DFT results

Calculations on rhombohedral Pt3Zn4 [R-3m] with r²SCAN yield a bulk modulus of 155 GPa. With PET-OMAD-S (machine-learned potential), we obtain for orthorhombic Al2S2Se [Imm2] a bulk modulus of 35 GPa. Experiment gives C2Cr3 (Pnma) a bulk modulus of 292 GPa (powder, synchrotron XRD in a diamond anvil cell to 44.5 GPa). Calculations on orthorhombic C2Cr3 with r²SCAN yield a bulk modulus of 240 GPa. Calculations on tetragonal Al4SbSn [P4/mmm] with MACE-MPA-0 (machine-learned potential) yield a bulk modulus of 42 GPa. Calculations on hexagonal BaCaGe2Ni4 [P-6m2] with r²SCAN yield a bulk modulus of 79 GPa. Calculations on orthorhombic ordered Al0.5In0.5N [Pmn21] with r²SCAN yield a bulk modulus of 169 GPa. Calculations on Dy3Ga4 [Immm] with r²SCAN yield a bulk modulus of 77 GPa. Calculations on tetragonal MoNO2Sr [P4/mmm] with PET-OMAD-S (machine-learned potential) yield a bulk modulus of 202 GPa. Calculations on VNi6Zn [P4/mmm] with r²SCAN yield a bulk modulus of 217 GPa. Calculations on CaTi2O4 [Cmcm] with GGA-PBEsol yield a bulk modulus of 198 GPa. With r²SCAN, we obtain for cubic CrV [Pm-3m] a bulk modulus of 240 GPa. With GGA-PBEsol, we obtain for Li2TlCl3 [Immm] a bulk modulus of 29 GPa. Calculations on rhombohedral Br6CdTi [R-3] with BEEF-vdW yield a bulk modulus of 20 GPa. Calculations on tetragonal Pd9Sc2Ta [P4/mmm] with r²SCAN yield a bulk modulus of 178 GPa. Calculations on monoclinic BiSc6Te5 [C2/m] with r2SCAN+rVV10 yield a bulk modulus of 69 GPa. Calculations on trigonal Fe8VZr3 [P3m1] with r²SCAN yield a bulk modulus of 139 GPa. Calculations on K3In2P3 [Cmcm] with r2SCAN+rVV10 yield a bulk modulus of 27 GPa. With r²SCAN, we obtain for tetragonal Ag4La3Sr [P4/mmm] a bulk modulus of 49 GPa. Calculations on hexagonal Al6CaCu4 [P-6m2] with r²SCAN yield a bulk modulus of 100 GPa. With r2SCAN+rVV10, we obtain for triclinic C24H24N2O8 [P-1] a bulk modulus of 11 GPa. With r2SCAN+U, we obtain for rhombohedral F6VW [R-3] a bulk modulus of 27 GPa. Calculations on Ru2Si [Pnma] with DFT-LDA yield a bulk modulus of 300 GPa. With r²SCAN, we obtain for BaAg5Ga2 [Immm] a bulk modulus of 63 GPa. With r²SCAN, we obtain for Zr3TiSbTe3 [P-6m2] a bulk modulus of 89 GPa. Calculations on orthorhombic TlV5 [Cmmm] with HSE yield a bulk modulus of 177 GPa. With r²SCAN, we obtain for tetragonal Ga8RuU2 [P4/mmm] a bulk modulus of 101 GPa. With r²SCAN, we obtain for monoclinic Cu16Fe8SbSe32Si7 [C2] a bulk modulus of 69 GPa. Calculations on orthorhombic BaZn3 [Pmmn] with r²SCAN yield a bulk modulus of 40 GPa. With r²SCAN, we obtain for Sc6Mn3Ni6RuGa2 [C2/m] a bulk modulus of 122 GPa. Calculations on tetragonal Ni4Zn5 [I4/mmm] with r²SCAN yield a bulk modulus of 157 GPa. With PET-MAD-S 1.6 (machine-learned potential), we obtain for ScTaIr2Sb2 [Pmn21] a bulk modulus of 138 GPa. Calculations on Y2IrO6 [P21/c] with r²SCAN yield a bulk modulus of 68 GPa.